With HSE06, we obtain for the (010) surface of MgHg2Te3 [Cmc21] (ending in MgHg2Te3 over MgHg2Te3, from the bulk band edges) a surface electron affinity of 4.51 eV.

Calculations on the (0001) surface of beta-Si3N4 [P63/m] (ending in Si3N4 over Si3N4, from the bulk band edges) with r2SCAN yield a surface electron affinity of 1.15 eV. As measured, Si3N4 (amorphous) has a surface electron affinity of 2 eV.

With HSE06, we obtain for the Al5C3N(0001) surface [P6_3/mmc] (Al termination above C, from the bulk band edges) a surface electron affinity of 2.35 eV.

With HSE06, we obtain for the YSnF7(001) surface [P2_1] (F termination above 2 F, from the bulk band edges) a surface electron affinity of 4.57 eV.

With r2SCAN, we obtain for the Pb3Sn2Se5(001) surface [Immm] (10.7 Å thick) a surface electron affinity of 4.71 eV.

Calculations on the In3P2As(100) surface [C2] (12.6 Å thick) with PBEsol+D3 yield a surface electron affinity of 4.07 eV.

Calculations on the In2Ga2PSb3(11-20) surface [P3m1] (4.3 Å thick) with EV93 yield a surface electron affinity of 3.20 eV.

Calculations on the (011) surface of Sr2SiO4 [Fddd] (ending in Sr over O, from the bulk band edges) with r2SCAN yield a surface electron affinity of 1.03 eV.

With r2SCAN, we obtain for a (110) film of Mg2Cr2O7 (about 15 Å thick (on the ordered crystal's own axes), with S for the outermost O) an electron affinity of 5.73 eV.

Calculations on the BiScS3(10-1) surface [P2_1/m] (S termination above ScS, from the bulk band edges) with r2SCAN+rVV10 yield a surface electron affinity of 4.67 eV.

With HSE06, we obtain for the La4Ge3S12(11-20) surface [R3c] (S (out of LaS2) termination above LaS (out of LaS2) and GeS, from the bulk band edges) a surface electron affinity of 3.80 eV.

With r2SCAN, we obtain for the SrAg2V4O12(110) surface [P4/nbm] (a half layer of SrAg termination above 2 O, from the bulk band edges) a surface electron affinity of 3.09 eV.

Calculations on a sheet of GaTeSiAs (two layers, turned 180°, Te over Si) with LDA (remark: doubtful) yield an electron affinity of 4.62 eV.

Calculations on the K3H5P4O14(110) surface [C2/c] (H (out of KHPO2) termination above a half layer of O, HPO, K, O, O, O, a half layer of O, HPO, KPO2 (out of KHPO2) and O, from the bulk band edges) with r2SCAN yield a surface electron affinity of 0.61 eV.

With HSE06, we obtain for the potassium scandium double molybdate(10-12) surface [P-3m1] (a half layer of O termination above a half layer of O and MoO2, from the bulk band edges) a surface electron affinity of 3.61 eV.

With r2SCAN+rVV10, we obtain for the rock-salt calcium monoselenide(110) surface (a half layer of CaSe termination above CaSe, from the bulk band edges) a surface electron affinity of 2.55 eV. As measured, CaSe (Fm-3m) has a surface electron affinity of 2.32 eV (temperature dependence of conductivity and thermionic emission).

With r2SCAN, we obtain for the Ag2InGaS4(101) surface [I-4] (Ag termination above S and Ag, from the bulk band edges) a surface electron affinity of 4.62 eV.

Calculations on the KOH·4H2O(010) surface [P2_1/c] (H termination above H and O, from the bulk band edges) with HSE06 yield a surface electron affinity of 0.17 eV.

With HSE06, we obtain for the KIrSe2(11-20) surface [R-3m] (9.7 Å thick) a surface electron affinity of 2.98 eV.

With HSE06, we obtain for the KTb2CuS4(100) surface [Cmcm] (KTb2CuS4 termination above KTb2CuS4, from the bulk band edges) (remark: 4f levels left out) a surface electron affinity of 3.19 eV.

With HISS+SOC, we obtain for the AgIn2AsSe2(100) surface [I-4m2] (10.7 Å thick) a surface electron affinity of 4.61 eV.

With TASK, we obtain for a (10-10)-oriented film of cadmium monoxide (film thickness ~13 Å) an electron affinity of 4.39 eV.

Calculations on the La5PAs4(010) surface [Immm] (6.1 Å thick) with r2SCAN yield a surface electron affinity of 3.37 eV.

With HSE06, we obtain for the Te2Se(11-20) surface [P6_3mc] (Te2Se termination above Te2Se, from the bulk band edges) a surface electron affinity of 4.63 eV.

Calculations on the Ta2NbO7F(120) surface [Cmmm] (O termination above TaO, from the bulk band edges) with r2SCAN yield a surface electron affinity of 4.71 eV.

Calculations on the Y2ZnO4(311) surface [C2/m] (2 Y termination above ZnO4, from the bulk band edges) with HSE06 yield a surface electron affinity of 1.23 eV.

Calculations on the (010) surface of β-MgMoO4 [C2/m] (ending in 2 O (out of 6 O) over Mg, half a plane of Mo, 4 O (out of 6 O) and Mg2Mo2O4, from the bulk band edges) with r2SCAN yield a surface electron affinity of 3.23 eV.

With HSE06, we obtain for the cubic perovskite CsHgF3(100) surface (HgF2 termination above CsF, from the bulk band edges) a surface electron affinity of 4.45 eV.

Calculations on the strontium orthoplumbate(010) surface [Pbam] (O termination above Sr, from the bulk band edges) with HSE06 yield a surface electron affinity of 2.47 eV.

Calculations on the (0001) surface of BaMg(CO3)2 [R-3m] (ending in half a plane of Ba over CO3, from the bulk band edges) with HSE06 yield a surface electron affinity of -1.47 eV.

Calculations on the CdZn4Se5(1110) surface [I-4m2] (CdZn4Se5 termination above CdZn4Se5, from the bulk band edges) with HSE06 yield a surface electron affinity of 4.08 eV.

Calculations on the La2MgZnSe5(010) surface [Cmc2_1] (Se termination above Mg, from the bulk band edges) with HSE06 yield a surface electron affinity of 4.11 eV.